Q: What does HSE06 + spin-orbit coupling give for holes in Cd2MgTe3 (Cc, no. 9)?
A: The Seebeck coefficient at 900 K (doping 1e+18 per cm³) is 642 μV/K, the Seebeck coefficient at 900 K (doping 1e+19 per cm³) is 444 μV/K, the Seebeck coefficient at 900 K (doping 1e+20 per cm³) is 252 μV/K and the Seebeck coefficient at 900 K (doping 1e+21 per cm³) is 91 μV/K.

Q: What does r2SCAN meta-GGA give for H4Mg2Os (Cmcm, no. 63)?
A: The formation energy is -0.4 eV per atom.

Task: estimate the r2SCAN meta-GGA result for AlAuFe2 (I4/mmm, no. 139).
Answer: electrons per atom (filled shells, Fe 3d) 6.7, band centre from the Fermi level (filled shells, Fe 3d) -2.67 eV, electrons per atom (filled shells, Au 5d) 9.6, band centre from the Fermi level (filled shells, Au 5d) -5.91 eV, electrons per atom (filled shells, Al 3p) 2.6 and band centre from the Fermi level (filled shells, Al 3p) -4.14 eV

Q: What does r2SCAN with HSE06 band edges give for Li on Hg's site in Mg3HgS4 (Pmn21)?
A: The zero phonon line (electron capture at charge 0) is 2.27 eV, the relaxation energy (electron capture at charge 0) is 0.88 eV, the mean phonon energy (electron capture at charge 0) is 29 meV, the lower bound on the Huang Rhys factor (electron capture at charge 0) is 29.8, the classical barrier to nonradiative capture (electron capture at charge 0) is 0.55 eV and the emission peak if radiative (electron capture at charge 0) is 1.39 eV.

Experiment gives PdTe2 (CdI2 type, P-3m1) a density of 8.29 g/cm³ (polycrystal). Experiment gives PdTe2 (trigonal CdI2 type, P-3m1) a bulk modulus of 102 GPa (high-pressure X-ray diffraction).
Q: What does r2SCAN meta-GGA give for PdTe2 (Pa-3, no. 205)?
A: The shear modulus is 24.1 GPa, the Young's modulus is 65.4 GPa, the Poisson ratio is 0.36, the density is 8.11 g/cm³, the hydrostatic bulk modulus is 76.0 GPa and the universal anisotropy index is 0.03.

Task: estimate the r2SCAN meta-GGA result for the (010) LiNa3O7P2 surface (C2221, no. 20) (Li-terminated, with half a layer of Na and 2 O beneath, from the bulk band edges).
Answer: surface ionization energy 5.6 eV

Q: What does r2SCAN meta-GGA give for 2H-AgGaO2 (temperature: 300 K)?
A: The lattice thermal conductivity is 23 W/(m K), the isotopically pure lattice thermal conductivity is 24 W/(m K), the lattice thermal conductivity in 100 nm grains is 15 W/(m K), the lattice thermal diffusivity is 8.5 mm²/s, the isochoric heat capacity is 2.75 MJ/(m³ K) and the heat capacity weighted anharmonic linewidth percent of frequency is 1.5.

Q: What does r2SCAN+U give for CuF6Rb2Zn (Pmmm, no. 47)?
A: The energy above hull is 26 meV/atom and the density is 4.99 g/cm³.

Q: What does SevenNet-l3i5 (machine-learned potential) give for PbSiSn (P3m1, no. 156) (remark: doubtful: it relaxed to a cell whose proportions differ from the given one's by over 8%; without LO-TO splitting)?
A: The highest zone-center phonon frequency is 418 cm⁻¹.

Task: estimate the r2SCAN+rVV10 result for KSbZn (P-6m2, no. 187).
Answer: shear modulus 20.6 GPa, Young's modulus 50.4 GPa, Poisson ratio 0.22, density 4.07 g/cm³, hydrostatic bulk modulus 26.2 GPa and universal anisotropy index 2.0

Q: What does r2SCAN+U give for CrF6KSr (P-31c, no. 163)?
A: The energy above hull is 58 meV/atom and the density is 3.19 g/cm³.

Q: What does HSE06 hybrid DFT give for F6Ni2Pd (P42/mnm, no. 136)?
A: The calculated band gap is 3.9 eV.

Task: estimate the HSE06 hybrid DFT result for the (01-12) Br9Cs3Y2 surface (R-3c, no. 167) (Br-terminated, with Cs beneath, from the bulk band edges).
Answer: surface electron affinity 2.5 eV

Task: estimate the r2SCAN+rVV10 result for C20H14Co (P-1, no. 2).
Answer: mean Bader basin volume (Co) 10.9 Å³, mean Bader basin volume (C) 10.8 Å³ and mean Bader basin volume (H) 6.6 Å³

Q: What does r2SCAN meta-GGA give for the (100) surface of MnAl3N4 (Pm)?
A: The surface energy is 1.8 J/m².

Q: What does r2SCAN meta-GGA give for GaLa3 (Pm-3m, no. 221)?
A: The electrons per atom (filled shells, La 5d) is 2.3, the band centre from the Fermi level (filled shells, La 5d) is -1.10 eV, the electrons per atom (filled shells, La 4f) is 0.1, the band centre from the Fermi level (filled shells, La 4f) is -0.80 eV, the electrons per atom (filled shells, Ga 4s) is 1.2 and the band centre from the Fermi level (filled shells, Ga 4s) is -5.64 eV.